Calculated properties

When strontium silver silicide (SrAg₂Si₂) [I4/mmm] is calculated with r2SCAN, the volume is 20.2 Å³ per atom. When it is measured, the volume is 20.11 Å³/atom (diffraction).

When a (112̄0) slab of hafnium zirconium nitride (Hf₂ZrN₂) [R3m] (11.2 Å thick film) is calculated with PBEsol, the work function is 3.44 eV.

We ran r2SCAN on MgZrNiRh intermetallic [F4̄3m] and found that its bulk modulus is 144 GPa.

We ran PBEsol on SrCoO6Br [P312] (remark: doubtful) and found that its mean electronic relative permittivity is 7.992 and its long-wavelength refractive index (mean over directions) is 2.827.